Simulation summary

Ho5Ni2Bi (space group I4/mcm) | r2SCAN | ρ: 9.86 g/cm3 | ΔE vs. competing phases: 19 meV per atom | DOS at the Fermi level: 0.80 per eV per atom
Ba5Ga5Si (space group P-6m2) | r2SCAN | stiffness matrix element C11: 56.9 GPa | stiffness matrix element C12: 12.3 GPa | stiffness matrix element C13: 24.2 GPa | stiffness matrix element C33: 66.9 GPa | stiffness matrix element C44: 19.7 GPa
Ba4SeTe3 (space group Pmmm) | HSE06 | cell length a: 4.900 angstrom | unit-cell parameter b: 6.959 angstrom | length of lattice vector c: 9.836 angstrom
monoclinic WO3 (space group P21/c) | r2SCAN | mean W on-site force constant: 746 N/m | mean O on-site force constant: 281 N/m
MoNi14Ga (space group P4/mmm) | r2SCAN | average volume per atom: 11 Å^3/atom
n = 2 Ruddlesden–Popper Sr3Ti2O7 | MS2 | average volume per atom: 13 Å^3/atom [observed: volume = 12.92 Å³/atom (diffraction)]
zinc-blende AlAs, diffusion of interstitial antimony, charge state -1 | r2SCAN (remark: In r2SCAN a form with the displaced host atom further from the guest, or the host further rearranged, lies up to 0.6 eV below the lowest compact form) | E_mig for diffusion in three dimensions: 0.70 eV
Pd3P2S8 (space group P-3m1) | r2SCAN+rVV10 | electron effective mass m*: 1.30 m0
Sr3AgSbO6 (space group R-3c), 121Sb Mössbauer spectrum | r2SCAN | δ(Sb) relative to InSb: 7.67 mm/s | Sb Mössbauer quadrupole coupling constant e²qQ: -0.66 mm/s | electric field gradient (EFG) Vzz at antimony nuclei: 1.49 ×10²¹ V/m² | EFG asymmetry parameter η at the Sb site: 0.00
Pd2Pt6In (space group P42/mnm) | r2SCAN | number of electrons in occupied 4d states per Pd atom: 9.3 | normalized first moment of the occupied Pd 4d projected density of states about EF: -2.81 eV | number of electrons in occupied 5d states per Pt atom: 9.0 | normalized first moment of the occupied Pt 5d projected density of states about EF: -3.15 eV | number of electrons in occupied 5s states per In atom: 1.0 | normalized first moment of the occupied In 5s projected density of states about EF: -7.03 eV
α-Ti3SiC2 (0001)/cubic Ar (100) Schottky contact | r2SCAN+rVV10 with HSE06 band edges (remark: this method failed a lab check: a barrier's change between two metals on one substrate) | Ec − EF at the interface: 4.38 eV | EF − Ev at the interface: 6.03 eV
zircon-type YAsO4, substitutional nitrogen on the oxygen site (NO) | r2SCAN with HSE06 band edges | ZPL energy for electron capture by the 0 charge state: 3.14 eV | Franck–Condon shift for electron capture at charge 0: 1.06 eV | avg. phonon energy (e⁻ capture at q = 0): 62 meV | lower limit of the Huang-Rhys parameter for electron capture at q = 0: 17.0 | classical ΔEb for nonradiative electron capture at charge 0: 1.02 eV | PL band maximum ħω_max for radiative capture of a CBM electron in charge state 0: 2.08 eV
Cs5In(P2Se6)2 (space group P42/m) | r2SCAN+rVV10 | number of electrons in occupied 4p states per Se atom: 4.6 | normalized first moment of the occupied Se 4p projected density of states about the VBM: -2.02 eV
ZrS2Cl2 (space group C2/m) | r2SCAN+rVV10 | effective electron mass m*e (∥ [101]): 1.1 m0 | electron effective mass along b: 9.7 m0 | effective electron mass m*e (∥ [10−1]): 16 m0
orthorhombic antiperovskite Ca3PN | r2SCAN | average volume per atom: 21 Å^3/atom [observed: Ca3PN (Pm-3m): volume = 21.16 Å³/atom (diffraction)]
RbAg(SO4)2 (space group P-1) | r2SCAN | number of electrons in occupied 4p states per Rb atom: 6.0 | normalized first moment of the occupied Rb 4p projected density of states about the VBM: -7.92 eV | number of electrons in occupied 4d states per Ag atom: 9.2 | normalized first moment of the occupied Ag 4d projected density of states about the VBM: -3.61 eV | number of electrons in occupied 3p states per S atom: 1.2 | normalized first moment of the occupied S 3p projected density of states about the VBM: -5.94 eV